According to r2SCAN+rVV10, TiAs2Te6 in C2/m, No. 12 has an energy per unit area required to peel a layer from the bulk of 23.1 meV/Å^2, an E_exf per atom of 104 meV per atom, a monolayer DOS at EF of 0.39 per eV per atom, a work function W of the 2D sheet of 5.15 eV and a layer thickness between outermost atomic planes of 3.49 Å. At the HSE06 level, Sc2SbSe in R-3m, No. 166 (-3.6% biaxial strain in the (11-20) plane, other dimensions held) shows a calculated electronic band gap of 0.0 eV. According to r2SCAN, Ca3Ni2P3 in Cmcm, No. 63 has a Ni–P nearest-neighbor distance of 2.24 Å and a Ca–P nearest-neighbor distance of 2.80 Å. At the r2SCAN level, Na2AgYF6 in P21/c shows a main component Vzz of the EFG tensor at Na of -1.01 ×10²¹ V/m², an EFG asymmetry (Na) of 0.46, a magnitude of CQ(Na) of 2.54 MHz, a highest Na NQR frequency of 1.31 MHz, a main component Vzz of the EFG tensor at Ag of -10.9 ×10²¹ V/m² and an EFG asymmetry (Ag) of 0.75. According to PBE0, RbNaIrF6 in P312 (remark: doubtful) has a calculated maximum gap around the Fermi energy of 2.949 eV. According to r2SCAN+rVV10 with HSE06 band edges, fluorite-type NiSi2(111) on orthorhombic BaZnOS(001) (remark: this method failed a lab check: a barrier's change between two metals on one substrate) has an n-type barrier height of 2.50 eV and a p-type barrier height of 0.87 eV. According to r2SCAN, SrGa2AlGe in Imm2, No. 44 has an interband imaginary permittivity ε″ at 0.5 eV of 21, an interband imaginary permittivity ε″ at 0.75 eV of 29, an interband imaginary permittivity ε″ at 1 eV of 25, an interband imaginary permittivity ε″ at 1.25 eV of 22, an interband imaginary permittivity ε″ at 1.5 eV of 27 and an interband imaginary permittivity ε″ at 2 eV of 28. At the SevenNet-l3i5 (machine-learned potential) level, FePd8 in I4/mmm, No. 139 shows a shear modulus (VRH average) of 60.00 GPa, a Young's modulus (Voigt–Reuss–Hill average) of 159.6 GPa, a stiffness matrix element C11 of 254.5 GPa, a stiffness matrix element C12 of 70.91 GPa, a stiffness matrix element C13 of 138.6 GPa and a stiffness matrix element C33 of 204.5 GPa. According to r2SCAN+U, SnV2WO8 in Cmmm, No. 65 has a critical temperature for antiferromagnetic order of 37 K, a mean-field transition temperature TMF of 73 K, a Curie–Weiss temperature of -25 K, a magnon bandwidth W of 19 meV, a maximum magnon propagation speed of 6.5 km/s and a lowest magnon velocity of 3.0 km/s. At the r2SCAN level, Cu2Co3PdSe8 in R3m, No. 160 shows a reflectivity for light of wavelength 450 nm of 45 %, a reflectivity for light of wavelength 550 nm of 51 %, a reflectivity for light of wavelength 633 nm of 50 % and a reflectivity for light of wavelength 650 nm of 49 %. At the r2SCAN level, Sr2Mg2HfScAu4 in C222, No. 21 shows an average volume per atom of 24 Å³ per atom. According to r2SCAN+U, CrV2O6 in Pc, No. 7 has a magnetic moment of 0.4 μB/atom. At the r2SCAN+U+rVV10 level, V(BF4)2 in C2/m shows an energy above the hull (EAH) of 37 meV per atom and a mass density of 2.96 g/cc. At the r2SCAN level, CoSn2 in C2/m, No. 12 shows a cobalt 3d occupation number per atom of 8.0, a DOS-weighted average of E − EF over occupied Co 3d states of -1.92 eV, a tin 5s occupation number per atom of 1.5, a DOS-weighted average of E − EF over occupied Sn 5s states of -7.27 eV, a tin 5p occupation number per atom of 2.6 and a DOS-weighted average of E − EF over occupied Sn 5p states of -3.76 eV. According to PBEsol, Mg4FeRh5 (101) in P4/mmm, No. 123 (9.0 Å film) has a workfunction of 3.9 eV. At the r2SCAN level, MgIrO4 in Pnc2, No. 30 (at 600 K) shows an a-axis lattice thermal conductivity of a single 100 nm grain of 3.7 W/(m K), a b-axis lattice thermal conductivity of a single 100 nm grain of 6.4 W/(m K) and a lattice thermal conductivity along the c axis within a single 100 nm grain of 9.2 W/(m K). At the rVV10 level, V2MoTe6 in C2/m, No. 12 shows a calculated electronic band gap of 0.0 eV. At the r2SCAN+rVV10 level, amorphous As18Se43S39 (remark: a learned potential made the glass; this method failed its lab check; its conductivities tend to be low) shows an Allen–Feldman thermal conductivity κAF at 300 K of 0.137 W/(m K) and a thermal diffusivity at 300 K of 0.103 mm²/s. At the r2SCAN level, the neutral barium vacancy in Ba6Fe25S27 in P-4m2, No. 115 (site 2e at 0 0 0.2, Ba-rich) shows a formation energy of the unrelaxed defect of 3.87 eV and a net moment change of -2 μ_B. According to HSE06, a substitutional gadolinium impurity at the magnesium site in ilmenite-type MgSnO3 in R-3, No. 148 (remark: further charges may be stable; 4f levels left out) has a (+1/0) donor level above the valence band of 4.47 eV and a (+1/0) donor level below the conduction band of 0.04 eV. According to HSE06 + spin-orbit coupling, an AlAs/AlGaAs (Al content 43.75%) heterostructure grown on AlAs(110) has a CBM of the second layer relative to the first layer of 0.229 eV, a VBM of the first layer relative to the second layer of -0.334 eV, a calculated band gap of the first layer of 1.992 eV and a calculated band gap of the second layer of 1.888 eV. According to r2SCAN+rVV10, an anti-ThCr2Si2-type La2BiO2(101)/tetragonal Ga2AsP(001) [zincblende (100)] junction (remark: this method failed a lab check: work of separation) has an interfacial work of separation of 0.991 J/m². According to r2SCAN, Reuss's bound at 300 K, CrZn5 in Cmmm has a r2SCAN-calculated K_Reuss at 300 K of 85.1 GPa. At the revPBE level, alpha-As (remark: it relaxed far from the starting structure) shows an average volume per atom of 46 Å³ per atom. When it is measured, the volume is 21.30 Å³/atom (4 K, diffraction). According to r2SCAN, CaY2In in P4/mmm, No. 123 has a main component Vzz of the EFG tensor at In of -2.56 ×10²¹ V/m², an EFG asymmetry (In) of 0.00, a magnitude of CQ(In) of 47.8 MHz and a highest In NQR frequency of 7.97 MHz. At the HSE06 level, the indium vacancy in AgIn(SO4)2 in C2/m, No. 12 (remark: further charges may be stable) shows a (-2/-3) triple acceptor level above the valence band of 1.43 eV and a (-2/-3) triple acceptor level below the conduction band of 2.88 eV. At the r2SCAN+U level, K2CuNiO4 in Fdd2 shows a Bader partial charge averaged over K sites of 0.87 e, a Bader partial charge averaged over Cu sites of 1.17 e, a Bader partial charge averaged over Ni sites of 1.30 e and a Bader partial charge averaged over O sites of -1.05 e. According to r2SCAN+rVV10, C11H11ClN2O4 in P21 has an electron effective mass along [010] of 0.95 mₑ. At the r2SCAN level, LaYbSe2S in Cmc2_1, No. 36 shows a Debye temperature derived from elastic moduli of 231.7 K. According to r2SCAN, ScIr2PdB in P4/mmm, No. 123 has a real permittivity ε′ at 633 nm of 13 and an imaginary part of the dielectric constant at a wavelength of 633 nm of 29. At the r2SCAN level, BiGa2AlO6 in C2/c, No. 15 (remark: has imaginary modes) shows a largest ωLO among the polar modes of 937 1/cm. At the PET-OMat-S (machine-learned potential) level, SrCu2O3 in Pmmn, No. 59 (-1% uniaxial strain along [001]) shows an average volume per atom of 14 Å³ per atom.